Calculated properties

| Crystal | Space group | System | Method | Theoretical bandgap [eV] | experiment |
|---|---|---|---|---|---|
| rhombohedral Sb₂SeTe₂ | R3m | atomically thin sheet, 1 layer | PBE+D3(BJ) | 0.86 | bulk Sb2SeTe2 (alloy, R-3m): band gap 0.38 eV (4.2 K, infrared transmission) |
| rhombohedral Ca₂BiCl | R3̄m | - | HSE | 0.97 | - |